First-principles data

SrTbAuTe3 in Cmcm / r²SCAN+rVV10 / conduction-band density-of-states effective mass: 1.2 m₀ / effective density of states for electrons at T = 300 K: 3.2e+19 cm^-3 / ΔE to next CB: 0.00 eV / hole effective mass m_p*: 0.38 m₀ / hole density-of-states effective mass: 0.50 m₀ / effective DOS N_v (T = 300 K): 8.8e+18 cm^-3
NbMnRuAl in F-43m / r²SCAN+SOC / MAE/V: -0.42 MJ/m³ / E_MAE: -0.16 meV per magnetic atom
R-3m Ti5Al2C3 (0001)/Fm-3m TaN (100) interface, lattice match 2 / r²SCAN+rVV10 / interfacial work of separation: 3.47 J/m² / minimum interfacial distance: 2.14 Å / work function of the film minus that of the substrate: 1.59 eV
In2Ga3Sb5 in I-4m2, (100) surface, 8.9 Å film / DFT-r2SCAN / surface EA: 3.98 eV
C32H36AsClNO4Rh in P1 / r²SCAN+rVV10 / conduction-band density-of-states effective mass: 7.9 m₀ / effective density of states for electrons at T = 300 K: 5.6e+20 cm^-3 / ΔE to next CB: 0.04 eV / hole density-of-states effective mass: 20 m₀ / effective DOS N_v (T = 300 K): 2.3e+21 cm^-3 / VB1–VB2 splitting: 0.49 eV
Ni2PtSn4 in R-3m / r²SCAN+rVV10 / elongation ratio of the Wulff shape: 1 / flatness of the equilibrium crystal habit: 1.049 / surface area fraction of the dominant form on the equilibrium crystal shape: 35 % / weighted surface energy γ̄ (Wulff shape): 1.27 J/m² / energy of formation for a particle 5 nanometres in size: -0.148 eV atom⁻¹ / sphericity of the Wulff shape: 0.96
NaNi2IO6 in R3 / DFT-HSE06 / calculated bandgap energy: 3.43 eV
Pt8Au in Immm / DFT-r2SCAN / absorptive part ε_2 of the interband dielectric function averaged from 800 to 2500 nm: 54
AgAlSnSe4 in I-4 / r²SCAN and r²SCAN+rVV10 / max. polar LO freq.: 382 cm^-1
Y3Pd4As4 in Immm / DFT-r2SCAN / imaginary part of the dielectric constant due to interband transitions at 0.5 eV: 31 / imaginary part of the dielectric constant due to interband transitions at 0.75 eV: 22 / imaginary part of the dielectric constant due to interband transitions at 1 eV: 18 / imaginary part of the dielectric constant due to interband transitions at 1.25 eV: 16 / imaginary part of the dielectric constant due to interband transitions at 1.5 eV: 12 / imaginary part of the dielectric constant due to interband transitions at 2 eV: 13
Y2(CN2)3 in R-3c, N vacancy / r²SCAN with HSE06 band edges / trap level E_t − E_v (+1/0): 3.79 eV / trap depth E_c − E_t (+1/0): 1.43 eV / trap level E_t − E_v (0/-1): 4.26 eV / trap depth E_c − E_t (0/-1): 0.96 eV / trap level E_t − E_v (-1/-2): 4.89 eV / trap depth E_c − E_t (-1/-2): 0.33 eV
Ca2MgSb2 in Cmc21, at T = 300 K / r²SCAN+rVV10 / lattice contribution to the thermal conductivity parallel to a: 2.5 W/m·K / lattice thermal conductivity along [010]: 1.6 W/m·K / κ_L along c: 1.6 W/m·K
AgOF2 in C2 / r²SCAN+rVV10 / calculated bandgap energy: 0.87 eV
MgCd2Br6 in C2/m / r²SCAN+rVV10 / m_h* (13° from a): 1.2 m₀ / m_h at 13° to the (001) plane normal: 2.0 m₀ / m*_h,b: 2.0 m₀
VCrRh10 in Imm2 / SevenNet-0 (machine-learned potential) / E_form: -0.15 eV atom⁻¹
BaMnSi2S6 in C2/c / DFT-r2SCAN / bandgap pressure coefficient α_P: -4.2 meV/GPa / calculated ∂E_g/∂(ln V): 0.21 eV / calculated a_V (lowest direct gap): -0.01 eV / d ln M/d ln V: 0.09 / B: 49.7 GPa
β-Si3N4 in P63/m / DFT-HSE06 / V/N: 10.4 Å³/atom [lab value: volume = 10.39 Å³/atom (200 K, diffraction)]
Mg3La2Cu in Pmm2 / DFT-r2SCAN / a-axis lattice constant: 3.441 Å / lattice parameter b: 5.126 Å / unit-cell parameter c: 8.897 Å / crystal density: 4.383 g/cm3 / mean nearest-neighbor separation: 3.034 Å / average distance between Cu and its 11 nearest neighbours: 3.232 Å
CsBrF6 in R-3m, +2.25% biaxial strain in the (11-20) plane, other dimensions held / DFT-HSE06 / minimum optical phonon frequency ω_min at the Γ point (imaginary modes negative): -26.73 cm^-1
Ta4Nb5V in P4/mmm / DFT-r2SCAN / principal EFG component V_zz at the V site: -0.58 ×10²¹ V/m² / asymmetry parameter η of the V EFG tensor: 0.00 / absolute value of eQV_zz/h at the vanadium nucleus: 0.731 MHz / highest nuclear quadrupole resonance frequency of vanadium: 0.157 MHz
wolframite-type gallium niobate / AM05 (remark: doubtful) / hole effective mass (harmonic mean over directions): 2.068 m₀
BiVO4 in Pbcn, Pm on Bi's site, in the growth that favours it most / r²SCAN with HSE06 band edges / formation energy for E_F in the middle of the band gap: 0.25 eV
RbCeSeS in R3m / r²SCAN+rVV10 / effective DOS N_v (T = 300 K): 2.6e+21 cm^-3 / spacing between the uppermost valence band and the next one of like spin: 1.83 eV / energy spacing ΔE between the α- and β-spin valence-band tops: 1.73 eV
Sc3Pd2Ag in P4/mmm / DFT-r2SCAN / G-modulus: 36.9 GPa / E: 99.5 GPa / ν: 0.35 / crystal density: 6.80 g/cm3 / B: 108 GPa / universal elastic anisotropy index: 0.09
Rb2SrUTe4 in P2/m / r²SCAN+rVV10 / E_form: -1.42 eV atom⁻¹
Co2NiCuN in P4/mmm / DFT-r2SCAN / V/N: 10.3 Å³/atom
manganese(II) oxide (MnO) in Cm / N12 / maximum local spin moment: 4.083 μ_B [lab value: MnO (Fm-3m): ordered moment = 4.892 μB (for Mn, bulk)]
Ti4MoIr5 in P4/mmm / DFT-r2SCAN / imaginary part of the dielectric constant due to interband transitions at 0.5 eV: 41 / imaginary part of the dielectric constant due to interband transitions at 0.75 eV: 21 / imaginary part of the dielectric constant due to interband transitions at 1 eV: 15 / imaginary part of the dielectric constant due to interband transitions at 1.25 eV: 15 / imaginary part of the dielectric constant due to interband transitions at 1.5 eV: 17 / imaginary part of the dielectric constant due to interband transitions at 2 eV: 33
ordered In0.5Al0.5N in Pna21, point defect Mg_Al / r²SCAN with HSE06 band edges (remark: further charges may be stable) / number of unpaired spins in charge state 0: 1 / number of unpaired spins in charge state -1: 0.00
CaIn2 in P63/mmc, holes / HSE06+SOC / thermopower S with 1e+18 carriers/cm³ at 300 K: -12 μV K⁻¹ / thermopower S with 1e+19 carriers/cm³ at 300 K: -12 μV K⁻¹ / thermopower S with 1e+20 carriers/cm³ at 300 K: -11 μV K⁻¹ / thermopower S with 1e+21 carriers/cm³ at 300 K: 9 μV K⁻¹
Co5Ga3Ge2 in Cmcm / DFT-r2SCAN / number of electrons in occupied 3d states per Co atom: 7.9 / occupied Co 3d band center relative to the Fermi level: -2.07 eV / number of electrons in occupied 4s states per Ga atom: 1.1 / occupied Ga 4s band center relative to the Fermi level: -7.07 eV / number of electrons in occupied 4p states per Ga atom: 2.3 / occupied Ga 4p band center relative to the Fermi level: -4.16 eV
Ag4Br3Cl2 in C2/c / r²SCAN+rVV10 / bulk resistivity times mean free path along the axis where the product is largest: 161 ×10⁻¹⁶ Ω m²